DFT results

HSE06 predicts that rhombohedral WLi<sub>3</sub>F<sub>7</sub> [R3m] has a calculated least direct gap of 3.32 eV. HSE06 predicts that C22H16Cd3N30S6 [P-1] has a calculated least direct gap of 4.56 eV and a calculated band gap with spin-orbit coupling of 4.56 eV. r2SCAN+rVV10 gives C10H6N4O4S2 [P21/c] a calculated least direct gap of 1.44 eV. r2SCAN predicts that orthorhombic GaSc<sub>2</sub>N<sub>3</sub> [Imm2] has a calculated least direct gap of 1.05 eV. r2SCAN gives rhombohedral NpInMg<sub>2</sub>O<sub>6</sub> [R3] a calculated least direct gap of 1.09 eV. HSE06 gives trigonal Sr<sub>2</sub>H<sub>3</sub>I [P-3m1] a calculated least direct gap of 3.59 eV. r2SCAN gives rhombohedral CaTiF<sub>6</sub> (calcium fluorotitanate) [R-3] a calculated least direct gap of 5.50 eV. HSE06 gives monoclinic NpNa<sub>2</sub>O<sub>2</sub>Cl<sub>4</sub> [C2/m] a calculated least direct gap of 3.42 eV. HSE06 gives trigonal AlSiCN [P3m1] a calculated least direct gap of 5.28 eV. HSE06 predicts that monoclinic PuY<sub>2</sub>Cs<sub>3</sub>Te<sub>6</sub> [C2/m] has a calculated least direct gap of 2.10 eV. HSE06 gives hexagonal KH (potassium hydride) [P6<sub>3</sub>/mmc] a calculated least direct gap of 4.58 eV. HSE06 predicts that InGeAsSe [R3m] has a calculated least direct gap of 1.05 eV. HSE06 gives orthorhombic RuCsTeO<sub>6</sub> [Imma] a calculated least direct gap of 2.18 eV. HSE06 predicts that trigonal MgGa<sub>2</sub>S<sub>4</sub> (magnesium gallium sulfide) [P-3m1] has a calculated least direct gap of 2.30 eV. HSE06 gives Zn(BF4)2 [C2/c] a calculated least direct gap of 8.88 eV and a calculated band gap with spin-orbit coupling of 8.87 eV. HSE06 gives orthorhombic VIn<sub>2</sub>Br<sub>5</sub> [Fmm2] a calculated least direct gap of 2.22 eV. HSE06 predicts that rhombohedral CeKON [R3m] has a calculated least direct gap of 3.23 eV, a calculated band gap with spin-orbit coupling of 3.09 eV and a calculated least direct gap with spin-orbit coupling of 3.09 eV. HSE06 predicts that rhombohedral BiNa<sub>2</sub>KBr<sub>6</sub> [R3] has a calculated least direct gap of 4.58 eV, a calculated band gap with spin-orbit coupling of 3.32 eV and a calculated least direct gap with spin-orbit coupling of 3.32 eV. HSE06 predicts that KCuHgSiTe4 [P31] has a calculated least direct gap of 1.18 eV. HSE06 gives triclinic C<sub>16</sub>H<sub>11</sub>BrN<sub>2</sub>O<sub>3</sub> [P-1] a calculated least direct gap of 2.88 eV and a calculated band gap with spin-orbit coupling of 2.85 eV. HSE06 gives C3H10ClN3S [P-1] a calculated least direct gap of 5.95 eV and a calculated band gap with spin-orbit coupling of 5.87 eV. HSE06 predicts that orthorhombic HfKF<sub>5</sub> [Immm] has a calculated least direct gap of 9.03 eV, a calculated band gap with spin-orbit coupling of 9.00 eV and a calculated least direct gap with spin-orbit coupling of 9.00 eV. HSE06 gives Mn3CrO8 [P63mc] a calculated least direct gap of 2.10 eV. HSE06 gives monoclinic ThCs<sub>2</sub>Cl<sub>4</sub>F<sub>2</sub> [C2/m] a calculated least direct gap of 6.55 eV, a calculated band gap with spin-orbit coupling of 6.49 eV and a calculated least direct gap with spin-orbit coupling of 6.55 eV. HSE06 predicts that MoO3 [Pna21] has a calculated least direct gap of 3.13 eV and a calculated band gap with spin-orbit coupling of 3.07 eV. Measurements on MoO3 (Pnma) find an optical gap of 3.1 eV (commercial sample, approximate, optical absorption edge). Measurements on MoO3 (orthorhombic alpha-MoO3, Pnma) find a smallest direct gap of 3.2 eV (nanostructure, diffuse reflectance spectroscopy). r2SCAN predicts that tetragonal Cd<sub>2</sub>CuBS<sub>4</sub> [I-4] has a calculated least direct gap of 1.37 eV. HSE06 predicts that orthorhombic U<sub>2</sub>PdKS<sub>4</sub> [Cmcm] has a calculated least direct gap of 0.56 eV. HSE06 gives trigonal Zn<sub>2</sub>CaSb<sub>2</sub> [P-3m1] a calculated least direct gap of 0.51 eV, a calculated band gap with spin-orbit coupling of 0.26 eV and a calculated least direct gap with spin-orbit coupling of 0.26 eV. When it is measured, the band gap is 0.26 eV (polycrystal, thermal gap from the Seebeck maximum). HSE06 predicts that monoclinic Lu(CH<sub>3</sub>ON)<sub>2</sub>(HCO<sub>2</sub>)<sub>3</sub> [C2] has a calculated least direct gap of 6.46 eV and a calculated band gap with spin-orbit coupling of 6.37 eV. PBE0 gives triclinic Ta<sub>2</sub>Tl<sub>4</sub>S<sub>11</sub> [P-1] (cell and ions relaxed in r2SCAN+rVV10) a calculated least direct gap of 2.87 eV. HSE06 predicts that tetragonal GaZn<sub>2</sub>CuS<sub>4</sub> [I-4] has a calculated least direct gap of 2.57 eV and a calculated band gap with spin-orbit coupling of 2.57 eV. HSE06 gives monoclinic TiU<sub>2</sub>Na<sub>3</sub>N<sub>6</sub> [C2/m] a calculated least direct gap of 1.92 eV.